Values from experiment

YbBi2 (Cmcm, Z = 4, 295 K, powder XRD) | lab-measured | volume of the unit cell 346.8 Å³, or 28.90 Å³ per atom
VTeH9C3NO5 (P21/c, 80 atoms per cell, 100 K, diffraction) | lab-measured | volume of the unit cell 765.1 Å³, or 9.56 Å³ per atom